{"formula": "AgCu2Bi4", "sg": "R-3m", "xc": "rev-vdW-DF2", "DOS near EF (about ±0.2 eV) [states/eV per atom]": 0.459}
{"formula": "L12 CrPt3", "case": "+1.5% (001) biaxial strain", "lab value": "unstrained CrPt3 (Pm-3m): ordered moment 2.22 μB (for Cr, 300 K, ordered alloy)", "xc": "LAK", "DOS near EF (about ±0.2 eV) [states/eV per atom]": 1.318, "average vF [10⁵ m/s]": 2.926, "spin polarization near the Fermi level [%]": 48.53, "maximum spin magnetic moment on a single atom [Bohr magnetons]": 3.283, "strain energy Es [meV/atom]": 4.277, "mean in-plane stress (negative in compression) [GPa]": 2.957}
{"formula": "Cu6Sn", "sg": "R-3m", "xc": "HISS+SOC", "DOS near EF (about ±0.2 eV) [states/eV per atom]": 0.209}
{"formula": "Cr2Ru3Sn", "sg": "P4/mmm", "case": "on the lattice of Cr2Ru3Al", "xc": "optB88-vdW+SOC", "DOS near EF (about ±0.2 eV) [states/eV per atom]": 1.213, "maximum spin magnetic moment on a single atom [Bohr magnetons]": 1.163, "maximum absolute local orbital moment [Bohr magnetons]": 0.022}
{"formula": "ordered Zr0.5Ti0.25Hf0.25N", "sg": "P3m1", "xc": "HISS", "DOS near EF (about ±0.2 eV) [states/eV per atom]": 0.235}
{"formula": "1T-TiS2", "xc": "LDA (VWN)", "DOS near EF (about ±0.2 eV) [states/eV per atom]": 0.184, "average vF [10⁵ m/s]": 2.885}
{"formula": "Heusler TaCo2Al", "case": "-1.5% (001) biaxial strain", "lab value": "unstrained TaCo2Al (Fm-3m): ordered moment 0.75 μB (for Co)", "xc": "DFT (PBEsol)", "DOS near EF (about ±0.2 eV) [states/eV per atom]": 0.515, "average vF [10⁵ m/s]": 2.726, "spin polarization near the Fermi level [%]": 10.14, "maximum spin magnetic moment on a single atom [Bohr magnetons]": 0.950, "strain energy Es [meV/atom]": 5.770, "mean in-plane stress (negative in compression) [GPa]": -4.295}
{"formula": "B11 TiCu", "xc": "WC", "DOS near EF (about ±0.2 eV) [states/eV per atom]": 0.620, "average vF [10⁵ m/s]": 3.847}
{"formula": "Sc6Ru5Ge(001) surface", "sg": "Immm", "case": "6.7 Å slab", "xc": "DFT (PBEsol)", "DOS near EF (about ±0.2 eV) [states/eV per atom]": 1.171}
{"formula": "C54 TiGe2", "xc": "r²SCAN+rVV10", "DOS near EF (about ±0.2 eV) [states/eV per atom]": 0.328}
{"formula": "NiAu3In2", "sg": "P-3m1", "xc": "DFT (PBEsol)", "DOS near EF (about ±0.2 eV) [states/eV per atom]": 0.326}
{"formula": "La2Mo2C3", "sg": "C2/m", "case": "-1.5% (100) biaxial strain", "xc": "TM", "remark": "doubtful: the average over energy may be far from the value at the Fermi level itself, and can even change the other way", "DOS near EF (about ±0.2 eV) [states/eV per atom]": 0.421}
{"formula": "Hf2Zr2NbN5", "sg": "I4mm", "xc": "hybrid DFT (HSE06)", "DOS near EF (about ±0.2 eV) [states/eV per atom]": 0.253}
{"formula": "LaPtNiGa", "sg": "R3m", "xc": "HISS+SOC", "DOS near EF (about ±0.2 eV) [states/eV per atom]": 0.466, "average vF [10⁵ m/s]": 5.425}
{"formula": "Mo2As3", "sg": "P21/m", "xc": "DFT (PBEsol)", "DOS near EF (about ±0.2 eV) [states/eV per atom]": 0.468}
{"formula": "Nb2Mn3Si", "sg": "R-3m", "xc": "DFT (r2SCAN)", "DOS near EF (about ±0.2 eV) [states/eV per atom]": 0.799, "spin polarization near the Fermi level [%]": -2.21, "maximum spin magnetic moment on a single atom [Bohr magnetons]": 1.946}
{"formula": "CrIr2", "sg": "C2/m", "xc": "hybrid DFT (HSE06)", "DOS near EF (about ±0.2 eV) [states/eV per atom]": 0.655}
{"formula": "PdIn", "sg": "R-3m", "xc": "hybrid DFT (HSE06)", "DOS near EF (about ±0.2 eV) [states/eV per atom]": 0.332, "average vF [10⁵ m/s]": 9.962, "total energy with respect to the P213 structure [meV/atom]": 157.8}
{"formula": "Nb4N5", "sg": "I4/m", "xc": "DFT (PBEsol)", "DOS near EF (about ±0.2 eV) [states/eV per atom]": 0.208}
{"formula": "TaPt3", "sg": "Pm-3m", "xc": "TM", "DOS near EF (about ±0.2 eV) [states/eV per atom]": 1.263, "average vF [10⁵ m/s]": 2.540}
{"formula": "SrPd2AsP3", "sg": "Imm2", "case": "under biaxial strain of +1.6% in the (010) plane, other dimensions fixed", "xc": "mBEEF", "DOS near EF (about ±0.2 eV) [states/eV per atom]": 0.216, "strain energy Es [meV/atom]": 6.446, "mean in-plane stress (negative in compression) [GPa]": 3.205}
{"formula": "ZnPbBi2", "sg": "I-42d", "case": "cell parameters taken from ZnSnBi2", "xc": "DFT (r2SCAN)", "DOS near EF (about ±0.2 eV) [states/eV per atom]": 0.151}
{"formula": "Mg6In2C", "sg": "P4/mmm", "xc": "DFT (r2SCAN)", "remark": "doubtful: the average over energy may be far from the value at the Fermi level itself, and can even change the other way", "DOS near EF (about ±0.2 eV) [states/eV per atom]": 0.335}
{"formula": "Hf3Ni2Si3Ge", "sg": "Cm", "xc": "DFT (PBEsol)", "DOS near EF (about ±0.2 eV) [states/eV per atom]": 0.329}